Simulation summary

* rhombohedral Zn17MgLa (#160): DFT-r2SCAN modulus of rigidity 44.1 GPa, Young's modulus 112 GPa, Poisson's ratio 0.27, crystal density 7.04 g cm⁻³, inverse volume compressibility 82.0 GPa, universal anisotropy 0.02
* MnSe2O5 (Pbcn): r2SCAN+U modulus of rigidity 27.4 GPa, Young's modulus 71.1 GPa, Poisson's ratio 0.30, crystal density 4.22 g cm⁻³, inverse volume compressibility 58.1 GPa, universal anisotropy 0.60 [observed: density 4.2 g/cm³ (ZnSe2O5 type, single crystal)]
* TiNb6Mo3 (P21/m): DFT-r2SCAN modulus of rigidity 55 GPa, Young's modulus 152 GPa
* LuAu2In (Fm-3m): DFT-r2SCAN modulus of rigidity 23.2 GPa, Young's modulus 65.0 GPa, Poisson's ratio 0.40, crystal density 14.1 g cm⁻³, inverse volume compressibility 109 GPa, universal anisotropy 3.0 [observed: bulk modulus 112.5 GPa (powder)]
* triclinic Mo2W2Nb3 (#2): DFT-r2SCAN modulus of rigidity 89.2 GPa, Young's modulus 238 GPa, Poisson's ratio 0.34, crystal density 12 g cm⁻³, inverse volume compressibility 241 GPa, universal anisotropy 0.52
* monoclinic AmI3O9 (#14): DFT-r2SCAN modulus of rigidity 18.0 GPa, Young's modulus 44.9 GPa, Poisson's ratio 0.25, crystal density 6.11 g cm⁻³, inverse volume compressibility 28.1 GPa, universal anisotropy 0.96
* orthorhombic AlAu (#62): DFT-r2SCAN modulus of rigidity 28 GPa, Young's modulus 78 GPa
* hexagonal actinium mononitride (AcN) (#186): r2SCAN+rVV10 modulus of rigidity 17 GPa, Young's modulus 47 GPa